crystal; space group; case; theory; remark; result; observed
Nb7Mn4Pd2; C2/m, monoclinic; -; DFT-r2SCAN; -; net moment 0.00 μB per atom; -
CClN; Imm2, orthorhombic; -; rVV10; -; lowest optical phonon at the zone centre (negative if imaginary) 101.3 cm⁻¹; -
La3NiSn7; Amm2, orthorhombic; -; DFT-r2SCAN; -; "colour CIELAB (L*) 80; colour CIELAB (a*) 0.00; colour CIELAB (b*) -1; colour CIELAB (C*) 1"; -
amorphous Si2N2O; -; Cl on O's site, mean over sites; DFT-HSE06; "this method failed its lab check in oxides; a learned potential made the glass"; "transition level above valence band (+1/0) 3.13 eV; transition level below conduction band (+1/0) 1.56 eV; transition level above valence band (0/-1) 2.58 eV; transition level below conduction band (0/-1) 2.11 eV; transition level above valence band (+1/-1) 2.85 eV; transition level below conduction band (+1/-1) 1.83 eV"; -
Ta8W; I4/mmm; -; DFT-r2SCAN; -; "interband ε2 (0.5 eV) 90; interband ε2 (0.75 eV) 28; interband ε2 (1 eV) 13; interband ε2 (1.25 eV) 8.3; interband ε2 (1.5 eV) 8.0; interband ε2 (2 eV) 9.3"; -
PdAuTe4; P2/m, monoclinic; -; r2SCAN+rVV10; -; states at the Fermi level 0.49 per eV per atom; -
YAgZrS4; Imma, orthorhombic; point defect Br_S (next to 1 Ag, 2 Y and 1 Zr), substituted fraction x = 1/16; MS-B86bl; doubtful: it includes the strain energy of another functional's geometry; substitution energy 0.30 eV; -
P-421m BaS3(101) on Cmc21 Cs2S3(110); -; -; r2SCAN+rVV10; -; "work of separation 0.52 J/m²; shortest distance across 3.06 Å; interface dipole 0.14 eV"; -
WGaP; C2, monoclinic; -; optB88-vdW; -; density of states within about 0.2 eV of the Fermi level 0.292 states/eV per atom; -
Cs2V2O6·H2O; Pbcm, orthorhombic; -; DFT-r2SCAN; -; volume 18.0 Å³ per atom; volume = 18.03 Å³/atom (diffraction)
Y2HfPt4Ga3; P-4m2, tetragonal; -; DFT-r2SCAN; -; "plasma frequency 3.11 eV; rms Fermi velocity 3.32 ×10⁵ m/s; resistivity times mean free path 18.8 ×10⁻¹⁶ Ω m²; lowest plasma frequency 2.04 eV; highest plasma frequency 3.52 eV; resistivity times mean free path along best axis 14.8 ×10⁻¹⁶ Ω m²"; -
CaBiSe2F; P4/nmm, tetragonal; absolute temperature 300 K; r2SCAN+rVV10; -; "frequency below which heat is carried (50%) 54 cm-1; frequency below which heat is carried (90%) 146 cm-1"; -